Formula, Symmetry, System, Method, Remark, Result, measured
RuCo, #51, -, DFT-r2SCAN, -, energy above hull 183 meV/atom; cohesive energy 5.33 eV/atom; states at Fermi level 0.98 per eV per atom; unenhanced Sommerfeld coefficient 4.62 mJ/(mol K²); density 10.95 g/cm³, -
GaRh4Mg2Si, #123, -, DFT-r2SCAN, -, energy above hull 0.0 meV/atom; cohesive energy 4.88 eV/atom; states at Fermi level 0.19 per eV per atom; unenhanced Sommerfeld coefficient 3.52 mJ/(mol K²); density 8.58 g/cm³, -
Zn12Ag5Sr2, #166, -, DFT-r2SCAN, -, energy above hull 55 meV/atom; cohesive energy 2.03 eV/atom; states at Fermi level 0.38 per eV per atom; unenhanced Sommerfeld coefficient 16.9 mJ/(mol K²); density 7.42 g/cm³, -
Hf5Fe4Pt, P4/mmm, -, DFT-r2SCAN, -, energy above hull 87 meV/atom; cohesive energy 5.94 eV/atom; states at Fermi level 0.44 per eV per atom; unenhanced Sommerfeld coefficient 10.4 mJ/(mol K²); density 13.5 g/cm³; formation energy with spin-orbit coupling -0.328 eV/atom, -
NiAgTe4, #10, -, r2SCAN+rVV10, -, energy above hull 45 meV/atom; cohesive energy 3.11 eV/atom; states at Fermi level 0.49 per eV per atom; unenhanced Sommerfeld coefficient 7.02 mJ/(mol K²); density 7.62 g/cm³; formation energy with spin-orbit coupling -0.098 eV/atom, -
Al2Pd, #225, -, DFT-PBEsol, -, lowest optical phonon at the zone centre (negative if imaginary) 242.8 cm⁻¹; mean linear thermal expansion coefficient at 300 K 9.603 10⁻⁶/K; mean Grüneisen parameter at 300 K 1.537; heat capacity at constant pressure at 300 K 69.96 J/(mol K); entropy at 298.15 K 85.95 J/(mol K), -
Co12V2P7, #174, -, DFT-r2SCAN, -, energy above hull 19 meV/atom; cohesive energy 4.82 eV/atom; states at Fermi level 0.23 per eV per atom; unenhanced Sommerfeld coefficient 11.6 mJ/(mol K²); density 7.34 g/cm³, -
non-crystalline ZrSiHfOx (Zr:Si:Hf = 57:26:17), -, -, r2SCAN+rVV10, a learned potential made the glass, vibrational entropy at 300 K 2.13 k_B per atom; zero-point energy 77.3 meV/atom, -
Al3IrPtRh, #99, -, DFT-PBEsol, -, lowest optical phonon at the zone centre (negative if imaginary) 59.30 cm⁻¹; mean linear thermal expansion coefficient at 300 K 10.23 10⁻⁶/K; mean Grüneisen parameter at 300 K 2.424; heat capacity at constant pressure at 300 K 139.44 J/(mol K); entropy at 298.15 K 181.50 J/(mol K), -
In2Pt3, #194, -, DFT-r2SCAN, -, energy above hull 0.0 meV/atom; cohesive energy 4.95 eV/atom; states at Fermi level 0.14 per eV per atom; unenhanced Sommerfeld coefficient 1.70 mJ/(mol K²); density 14.35 g/cm³; formation energy with spin-orbit coupling -0.543 eV/atom, "Sommerfeld coefficient = 2 mJ/(mol K²) (from the low-temperature heat capacity, on a polycrystal)"
LaRu2Al2B, P4/mmm, -, DFT-r2SCAN, -, heat capacity at constant pressure at 300 K 130.8 J/(mol K); specific heat at 300 K 0.323 J/(g K); electrons part of heat capacity 1.2 J/(mol K), -
Zr3Ge, #82, -, DFT-r2SCAN, -, energy above hull 25 meV/atom; cohesive energy 5.82 eV/atom; states at Fermi level 1.07 per eV per atom; unenhanced Sommerfeld coefficient 10.12 mJ/(mol K²); density 6.79 g/cm³, -
Zn8Cu2Ru, #12, -, DFT-r2SCAN, -, energy above hull 55 meV/atom; cohesive energy 2.44 eV/atom; states at Fermi level 0.26 per eV per atom; unenhanced Sommerfeld coefficient 6.8 mJ/(mol K²); density 8.56 g/cm³, -
ordered BaIn0.5Al0.5, #38, -, DFT-r2SCAN, -, energy above hull 94 meV/atom; cohesive energy 2.86 eV/atom; states at Fermi level 0.89 per eV per atom; unenhanced Sommerfeld coefficient 4.20 mJ/(mol K²); density 4.44 g/cm³, -
Sc2BiO2, #139, -, DFT-r2SCAN, -, energy above hull 22 meV/atom; cohesive energy 5.98 eV/atom; states at Fermi level 0.11 per eV per atom; unenhanced Sommerfeld coefficient 1.30 mJ/(mol K²); density 6.42 g/cm³; formation energy with spin-orbit coupling -2.767 eV/atom, -
LaAu2S4O16, #12, -, DFT-r2SCAN, -, isochoric heat capacity (50 K) 90 J/(mol K); isochoric heat capacity (100 K) 182 J/(mol K); isochoric heat capacity (200 K) 297 J/(mol K); isochoric heat capacity (298 K) 373 J/(mol K); isochoric heat capacity (600 K) 492 J/(mol K); isochoric heat capacity (1000 K) 540 J/(mol K), -
Mg8ScY2, #12, -, DFT-r2SCAN, -, energy above hull 52 meV/atom; cohesive energy 2.39 eV/atom; states at Fermi level 0.55 per eV per atom; unenhanced Sommerfeld coefficient 14.3 mJ/(mol K²); density 2.57 g/cm³, -
Sn3Ni, #176, -, DFT-r2SCAN, -, energy above hull 169 meV/atom; cohesive energy 3.54 eV/atom; states at Fermi level 0.35 per eV per atom; unenhanced Sommerfeld coefficient 3.28 mJ/(mol K²); density 7.90 g/cm³; formation energy with spin-orbit coupling 0.069 eV/atom, -
iron(III) bromide (FeBr3), #148, -, r2SCAN+U+rVV10, -, vibrational entropy (50 K) 26.0 J/(mol K); vibrational entropy (100 K) 66.8 J/(mol K); vibrational entropy (200 K) 125.2 J/(mol K); vibrational entropy (298 K) 162.8 J/(mol K); vibrational entropy (600 K) 230.8 J/(mol K); vibrational entropy (1000 K) 281.6 J/(mol K), standard entropy = 173.7 J/(mol K) (298 K)
SrSbO2Cl, Cmcm, -, DFT-r2SCAN, -, vibrational entropy (50 K) 14.0 J/(mol K); vibrational entropy (100 K) 45.5 J/(mol K); vibrational entropy (200 K) 99.5 J/(mol K); vibrational entropy (298 K) 139.5 J/(mol K); vibrational entropy (600 K) 219.5 J/(mol K); vibrational entropy (1000 K) 281.5 J/(mol K), -
Si7C, I-42m, -, DFT-r2SCAN, -, lowest optical phonon at the zone centre (negative if imaginary) 184.1 cm⁻¹; mean linear thermal expansion coefficient at 300 K 2.690 10⁻⁶/K; mean Grüneisen parameter at 300 K 0.525; heat capacity at constant pressure at 300 K 148.72 J/(mol K); entropy at 298.15 K 130.40 J/(mol K), -
YB12, Fm-3m, -, DFT-r2SCAN, -, vibrational entropy (50 K) 1 J/(mol K); vibrational entropy (100 K) 13 J/(mol K); vibrational entropy (200 K) 56 J/(mol K); vibrational entropy (298 K) 109 J/(mol K); vibrational entropy (600 K) 264 J/(mol K); vibrational entropy (1000 K) 410 J/(mol K), -
tantalum arsenide (TaAs), #109, -, PET-OMAD-S (machine-learned potential), -, mean linear thermal expansion coefficient at 300 K 6.609 10⁻⁶/K; mean Grüneisen parameter at 300 K 1.556; heat capacity at constant pressure at 300 K 46.86 J/(mol K); entropy at 298.15 K 61.94 J/(mol K), -
Ti2Sc2O7, #12, -, DFT-r2SCAN, -, vibrational entropy (50 K) 9 J/(mol K); vibrational entropy (100 K) 41 J/(mol K); vibrational entropy (200 K) 121 J/(mol K); vibrational entropy (298 K) 192 J/(mol K); vibrational entropy (600 K) 354 J/(mol K); vibrational entropy (1000 K) 487 J/(mol K), -
B11 AuTi, -, uniaxially strained by +1.6% along [001], PBEsol+DMFT, -, electronic heat capacity coefficient γ 2.926 mJ/(mol K²), -
MoW4TaN6, #187, ε_biax = +1.5% in the (11-20) plane, PBEsol+DMFT, -, electronic heat capacity coefficient γ 14.70 mJ/(mol K²), -
Cr6CSe2, #12, -, PBEsol+DMFT, -, electronic heat capacity coefficient γ 27.450 mJ/(mol K²), -
non-crystalline Te0.39Ge0.32Si0.29, -, -, r2SCAN+rVV10, a learned potential made the glass, vibrational entropy at 300 K 4.46 k_B per atom; zero-point energy 33.1 meV/atom, -
V6HfGe6, #191, -, DFT-r2SCAN, -, energy above hull 0.0 meV/atom; cohesive energy 4.89 eV/atom; states at Fermi level 0.41 per eV per atom; unenhanced Sommerfeld coefficient 12.5 mJ/(mol K²); density 7.92 g/cm³; formation energy with spin-orbit coupling -0.456 eV/atom, -
LaBiSnO6, P-31c, -, DFT-r2SCAN, -, isochoric heat capacity (50 K) 36.0 J/(mol K); isochoric heat capacity (100 K) 80.1 J/(mol K); isochoric heat capacity (200 K) 143.1 J/(mol K); isochoric heat capacity (298 K) 177.3 J/(mol K); isochoric heat capacity (600 K) 210.6 J/(mol K); isochoric heat capacity (1000 K) 219.6 J/(mol K), -
Rh4Si5, #11, -, DFT-r2SCAN, -, energy above hull 0.0 meV/atom; cohesive energy 5.77 eV/atom; states at Fermi level 0.13 per eV per atom; unenhanced Sommerfeld coefficient 2.79 mJ/(mol K²); density 7.20 g/cm³, density = 7.32 g/cm³ (Rh4Si5 type)
potassium hexafluorotechnetate(IV) (K2TcF6), #164, -, DFT-r2SCAN, -, vibrational entropy (50 K) 30.6 J/(mol K); vibrational entropy (100 K) 90.9 J/(mol K); vibrational entropy (200 K) 191.7 J/(mol K); vibrational entropy (298 K) 263.7 J/(mol K); vibrational entropy (600 K) 407.7 J/(mol K); vibrational entropy (1000 K) 519.3 J/(mol K), -